Computed values

Crystal; Symmetry; Method; Cp(300 K) from r2SCAN+U [J/(mol K)]; experimental value
MgMnO₂; #166; r2SCAN+U, quasi-harmonic to first order, at constant pressure, with the electrons' part, if any; 82.0; -
hexagonal FeInO₃; -; r2SCAN+U, quasi-harmonic to first order, at constant pressure, with the electrons' part, if any; 98.5; -
Cd₃MnO₄; #139; r2SCAN+U, quasi-harmonic to first order, at constant pressure, with the electrons' part, if any; 181.6; -
ahrensite (Fe₂SiO₄); -; r2SCAN+U, quasi-harmonic to first order, at constant pressure, with the electrons' part, if any; 127.4; heat capacity 131.1 J/(mol K) (298 K, PPMS relaxation calorimetry)
Ac₂Cu₂O₅; #55; r2SCAN+U, quasi-harmonic to first order, at constant pressure, with the electrons' part, if any; 196.2; -
CaMn₄O₅; #87; r2SCAN+U, quasi-harmonic to first order, at constant pressure, with the electrons' part, if any; 218; -
BaNi₂Sc₈O₁₅; #36; r2SCAN+U, quasi-harmonic to first order, at constant pressure, with the electrons' part, if any; 512; -
MnZrO3; R3c; r2SCAN+U, quasi-harmonic to first order, at constant pressure, with the electrons' part, if any; 101.0; -
Pt₂TiO₆; #60; r2SCAN+U, quasi-harmonic to first order, at constant pressure, with the electrons' part, if any; 161.1; -
scheelite-type BaMoO4; I41/a; r2SCAN+U, quasi-harmonic to first order, at constant pressure, with the electrons' part, if any; 117.6; heat capacity 114.7 J/(mol K) (298 K)
Tb₂NiMnO₆; #14; r2SCAN+U, quasi-harmonic to first order, at constant pressure, with the electrons' part, if any; 196; -
CoAs2O4; P42/mbc; r2SCAN+U, quasi-harmonic to first order, at constant pressure, with the electrons' part, if any; 137.9; -
Er₂Mo₂O₇; #88; r2SCAN+U, quasi-harmonic to first order, at constant pressure, with the electrons' part, if any; 220; -
BaMn₂O₄; #11; r2SCAN+U, quasi-harmonic to first order, at constant pressure, with the electrons' part, if any; 142.1; -
Y₄Cr₂NbSbO₁₄; #17; r2SCAN+U, quasi-harmonic to first order, at constant pressure, with the electrons' part, if any; 425; -
Ni-diopside (CaNiSi₂O₆); -; r2SCAN+U, quasi-harmonic to first order, at constant pressure, with the electrons' part, if any; 169; -
bunsenite (NiO); -; r2SCAN+U, quasi-harmonic to first order, at constant pressure, with the electrons' part, if any; 41.0; heat capacity 44.4 J/(mol K) (at 298.15 K, from several heat-capacity studies)
MgV₄O₁₀; #2; r2SCAN+U, quasi-harmonic to first order, at constant pressure, with the electrons' part, if any; 270; -
MgRh₂TiO₆; #146; r2SCAN+U, quasi-harmonic to first order, at constant pressure, with the electrons' part, if any; 186; -
ilmenite-type MnSnO₃; -; r2SCAN+U, quasi-harmonic to first order, at constant pressure, with the electrons' part, if any; 99.0; -
CuNi₃O₄; #65; r2SCAN+U, quasi-harmonic to first order, at constant pressure, with the electrons' part, if any; 166.4; -
CaWO₄; #88; r2SCAN+U, quasi-harmonic to first order, at constant pressure, with the electrons' part, if any; 114.0; heat capacity 114.1 J/(mol K) (single crystal, 298.15 K, adiabatic calorimetry)
inverse spinel NiFe₂O₄; #74; r2SCAN+U, quasi-harmonic to first order, at constant pressure, with the electrons' part, if any; 135.1; NiFe2O4 (spinel, Fd-3m): heat capacity 146 J/(mol K) (powder, 298.16 K)
Ni₂Mn₃O₈; #12; r2SCAN+U, quasi-harmonic to first order, at constant pressure, with the electrons' part, if any; 233; -
Mg₂FeF₆; #136; r2SCAN+U, quasi-harmonic to first order, at constant pressure, with the electrons' part, if any; 188.1; -
alpha-MnSe; Fm-3m; r2SCAN+U, quasi-harmonic to first order, at constant pressure, with the electrons' part, if any; 49.6; heat capacity 12.2 cal/(mol K) (287 K, calorimetry)
BaTm₂NiO₅; #71; r2SCAN+U, quasi-harmonic to first order, at constant pressure, with the electrons' part, if any; 190.8; -
PtTiO₄; #65; r2SCAN+U, quasi-harmonic to first order, at constant pressure, with the electrons' part, if any; 109.2; -
HoCrO4; I41/amd; r2SCAN+U, quasi-harmonic to first order, at constant pressure, with the electrons' part, if any; 113.4; -
MgTi(BO₃)₂; #148; r2SCAN+U, quasi-harmonic to first order, at constant pressure, with the electrons' part, if any; 155; -
K₂Mn₃Br₈; #166; r2SCAN+U+rVV10, quasi-harmonic to first order, at constant pressure, with the electrons' part, if any; 322; -
spinel CoCr2O4; Fd-3m; r2SCAN+U, quasi-harmonic to first order, at constant pressure, with the electrons' part, if any; 127.4; heat capacity 130.1 J/(mol K) (powder, 298.15 K, DSC)